First-principles data

r²SCAN run on Sc8O2N (space group P-3m1) finished: calculated bandgap energy = 0.00 eV
r²SCAN run on ScCoAl2 (space group Cmcm, #63) finished: worst-axis resistivity scaling figure of merit ρ0 × λ = 14.5 ×10⁻¹⁶ Ω m²
r²SCAN+rVV10 run on Zn2AlO2(AsO4) (space group Aem2, #39) finished: mass density = 5.25 g/cm³, E_compound − E_competing phases = 24 meV atom⁻¹, atomization energy per atom = 4.75 eV per atom
HSE run on RbTlNbBr6 (space group C2/c, #15) finished: calculated bandgap energy = 1.34 eV
r²SCAN run on Ca2RuOsO6 (space group P2_1/m, #11) finished: formation energy = -2.04 eV per atom
r²SCAN+SOC run on chromium diphosphide (space group C2/m, #12), mobile holes (h⁺) (remark: The undoped crystal's own electrons and holes change the coefficient by 10 μV/K or more up to 10²¹ per cm³ at 300 K, up to 10²¹ at 600 K and up to 10²¹ at 900 K, and the second set's often at heavier doping and lower temperature too. Those values hang on the overlap, and on giving electrons and holes the same relaxation time. r2SCAN can close a real gap. HSE06 gives these bands no gap) finished: Seebeck coefficient at 600 K and a carrier concentration of 1e+18 cm⁻³ = 17 μV K⁻¹, Seebeck coefficient at 600 K and a carrier concentration of 1e+19 cm⁻³ = 17 μV K⁻¹, Seebeck coefficient at 600 K and a carrier concentration of 1e+20 cm⁻³ = 17 μV K⁻¹, Seebeck coefficient at 600 K and a carrier concentration of 1e+21 cm⁻³ = 15 μV K⁻¹
BEEF-vdW run on Si2CSn (space group Fmm2, #42), -1.5% biaxial strain in the (010) plane finished: volume per atom = 18.7 Å³ per atom
PET-OMAD-S (machine-learned potential) run on Ca3Au2AgAl3 (space group P-62m, #189) finished: softest optical mode frequency at q = 0 (negative if unstable) = 62.13 cm-1
vdW-DF3-opt2 run on α-ZrCr2 finished: net spin moment = 0.00 μB/atom
r²SCAN0 run on zinc-blende boron arsenide finished: calculated bandgap energy = 2.57 eV [experimental value: band gap = 1.83 eV (zincblende, single crystal, UV-Vis transmission)]
r²SCAN+rVV10 run on NiAl(110)/B-terminated MoB2(0001) interface finished: interfacial work of separation = 3.35 J m⁻², adhesion energy Wad (capped at twice the metal's surface energy) = 3.35 J m⁻², Young contact angle θY = 47 °, film–substrate separation = 1.81 Å
r²SCAN run on Cs3Na2LaF9 (space group P-3m1) finished: spin polarization of the current = -100 %
r²SCAN run on silver carbonate (space group P2_1/m, #11), at 12 GPa finished: bulk modulus B0 = 143 GPa
r²SCAN run on Zr3NbO (space group Pm-3m, #221) finished: net spin moment = 0.00 μB/atom
DD-r²SCANH run on BaSrCu2S2F2 (space group P4mm, #99), +1.2% shear strain between [110] and [001] finished: calculated bandgap energy = 3.48 eV
r²SCAN run on Sc3ZrO (space group P4/mmm, #123) finished: average QTAIM atomic volume of Sc = 14.8 Å3, average QTAIM atomic volume of Zr = 37.3 Å3, average QTAIM atomic volume of O = 12.9 Å3
r²SCAN run on phenakite-type FLiBe finished: calculated Eg^dir = 8.60 eV
r²SCAN run on La2Pd4Al3Si (space group P-4m2, #115) finished: density of states at the Fermi level = 0.64 per eV per atom
HSE run on Cs2Pd3S4 (space group P63/mmc) finished: calculated Eg^dir = 2.53 eV, calculated band-gap energy (incl. SOC) = 2.33 eV
r²SCAN run on Cu3Mo2O8(OH)2 (space group P-1) finished: C24 = -2.3 GPa, C25 = -7.8 GPa, C26 = -2.7 GPa, C34 = 2.0 GPa, C35 = -6.2 GPa, C36 = -2.1 GPa
r²SCAN run on LaYTa2O8 (space group C2, #5) finished: smallest first-neighbour distance of yttrium = 2.314 Å, longest Y bond length in the first coordination shell = 2.494 Å
r²SCAN run on RuTeSe (space group P2_13, #198) finished: average on-site IFC (Ru) = 245 N/m, average on-site IFC (Te) = 217 N/m, average on-site IFC (Se) = 177 N/m
SevenNet-l3i5 (machine-learned potential) run on Na2MgZrTe4 (space group P2/m, #10) finished: volume per atom = 29.5 Å³ per atom
HSE run on Hf2Zr2C3O (space group R-3m, #166), at 5 GPa finished: volume per atom = 12.2 Å³ per atom